[MACE-MPA-0 (machine-learned potential)] NiB (Cmcm), +4.5% shear strain between [010] and [100] (remark: without LO-TO splitting): top zone-centre optical mode = 695 cm^-1
[DFT (PBEsol)] parawollastonite-type CdSiO3, +2% uniaxial strain along [010]: calculated E_g (direct) = 2.661 eV [measured: unstrained CdSiO3 (P21/c): band gap = 5.1 eV (powder, 10 K, synchrotron UV-VUV luminescence excitation edge)]
[r2SCAN meta-GGA] AlCu4 (P2_13): bulk modulus K = 146 GPa
[HSE06 hybrid DFT] CdAs2 (I4122), +1.6% uniaxial strain along [001], other dimensions held: lowest zone-center optical phonon frequency (negative if imaginary) = 53.71 cm^-1
[r2SCAN meta-GGA] MgSn2F6 (P21/c): per-atom electron population of the occupied Sn(5s) states = 1.7, occupied Sn 5s band center relative to the valence band maximum = -2.74 eV, per-atom electron population of the occupied Sn(5p) states = 0.8, occupied Sn 5p band center relative to the valence band maximum = -2.81 eV, per-atom electron population of the occupied F(2p) states = 5.7, occupied F 2p band center relative to the valence band maximum = -3.63 eV
[r²SCAN+rVV10] P63/mmc Ti2AlC(0001) on Pnnm In4Te3(010) (remark: this method failed a lab check: work of separation): ideal work of separation = 2.52 J/m²
[r²SCAN+rVV10] C4H8Li2O8 (P-1): Li RMS displacement per axis at 298 K = 0.138 Å, H RMS displacement per axis at 298 K = 0.168 Å, C RMS displacement per axis at 298 K = 0.113 Å, O RMS displacement per axis at 298 K = 0.135 Å
[r2SCAN meta-GGA] CaGaGe3 (P21/m) (remark: metallic, and in good metals electrons carry most of the heat): B/G = 1.44, longitudinal elastic wave velocity (v_l) = 4.78 km/s, S-wave velocity V_S = 2.87 km/s, mean sound velocity v_m = 3.18 km/s, Debye temperature (Θ_D) = 335 K, minimum lattice thermal conductivity κ_min = 0.73 W/mK
[r²SCAN+rVV10] Cs2GeSi (C2/c): modulus of rigidity = 6 GPa, Young's modulus E = 16 GPa
[DFT (PBEsol)] chalcopyrite CuGaSe2 (I-42d), (110) surface, 4.0 Å film: mean distance to the closest neighbouring atom = 2.349 Å, vertical distance between the film's topmost and bottommost nuclei = 2.812 Å, closest atom–atom distance = 2.321 Å
[r²SCAN + spin-orbit coupling] BaSiO3 (R-3m), free holes: thermoelectric power (TEP) at 600 K with doping of 1e+18 per cubic centimetre = 682 μV/K, thermoelectric power (TEP) at 600 K with doping of 1e+19 per cubic centimetre = 484 μV/K, thermoelectric power (TEP) at 600 K with doping of 1e+20 per cubic centimetre = 289 μV/K, thermoelectric power (TEP) at 600 K with doping of 1e+21 per cubic centimetre = 119 μV/K
[HSE06 hybrid DFT] CrWSi4C6 (P3m1), +1.6% biaxial strain in the (0001) plane: average DOS within approximately ±0.4 eV of the Fermi level = 0.129 states/eV per atom, spin polarization P close to the Fermi level = 19.09 %, largest local spin magnetic moment μ_spin = 2.394 μ_B